First-principles data

Mg0.5Mn0.5V2O4 [No. 88], random alloy by r2SCAN+U => D_calc 4.47 g/cm3, excess volume over the linear Vegard interpolation between end members 0.1 %
BiSbSe2Te [No. 160], sheet, 1 layer by r2SCAN+D3(BJ) => cleavage energy 0.3 J m-2
BiIn2Sb [No. 115] by DFT (PBEsol) => cell volume per atom 36 A^3/atom
orthorhombic GdAlO3(001)/trigonal SiO2(10-10) by r2SCAN+rVV10 with HSE06 band edges (remark: 4f levels left out) => valence band discontinuity ΔEv (positive if higher in GdAlO3) 1.51 eV, conduction band discontinuity ΔEc (positive if higher in GdAlO3) 0.48 eV
HgKSbS3 [No. 15] by r2SCAN+rVV10 and r2SCAN => strongest IR peak position 292 cm-1, intensity of the strongest IR band 321 km/mol, infrared intensity sum 1695 km/mol, maximum polar-mode LO frequency ωLO 378 cm-1
AlGa4Cu3Y2 [No. 115] by DFT (r2SCAN) => per-atom electron population of the occupied Ga(4p) states 2.5, DOS-weighted average of E − EF over occupied Ga 4p states -2.98 eV, per-atom electron population of the occupied Al(3p) states 2.3, DOS-weighted average of E − EF over occupied Al 3p states -3.83 eV
PuLiFr2I6 [No. 225] by r2SCAN+U => total magnetic moment per atom 0.5 Bohr magnetons per atom
orthorhombic Pb3O4(100) on cubic Si(110), lattice match 3 by r2SCAN+rVV10 => work of separation 2.94 J m-2, shortest distance across the interface 1.63 angstrom, interface dipole potential step ΔV 0.474 eV
CeCmCl5 [No. 11] by r2SCAN+U => average Ce Bader charge 1.83 e, average Bader charge of Cm 1.83 e, average Cl Bader charge -0.73 e
Sn7TiO16 [No. 71], aluminum substituting for titanium (Al_{Ti}) by hybrid DFT (HSE06) (remark: further charges may be stable) => acceptor ionization energy (0/−) 0.62 eV, (0/−) defect level below the bottom of the conduction band 2.77 eV
NpCe2N2Se2 [No. 12] by DFT (r2SCAN) => mean Bader basin volume V_Bader of Ce 20.4 Å3, mean Bader basin volume V_Bader of Np 18.8 Å3, mean Bader basin volume V_Bader of N 14.7 Å3, mean Bader basin volume V_Bader of Se 32.0 Å3
antiperovskite AlY3C by DFT-LDA => cell volume per atom 22 A^3/atom
Sc2MgZn16 [R3m] by DFT (r2SCAN) => formation enthalpy -0.2 eV per atom
Cr5B6 [No. 65] by DFT (r2SCAN) => calculated bandgap 0.0 eV
InZr3 [No. 47] by HISS => cell volume per atom 23 A^3/atom; vs experimental value: InZr3 (Pm-3m): volume = 22.18 Å³/atom (diffraction)
In2ScSe2S2 [No. 12], no spin by r2SCAN+rVV10 => formation enthalpy -1.1 eV per atom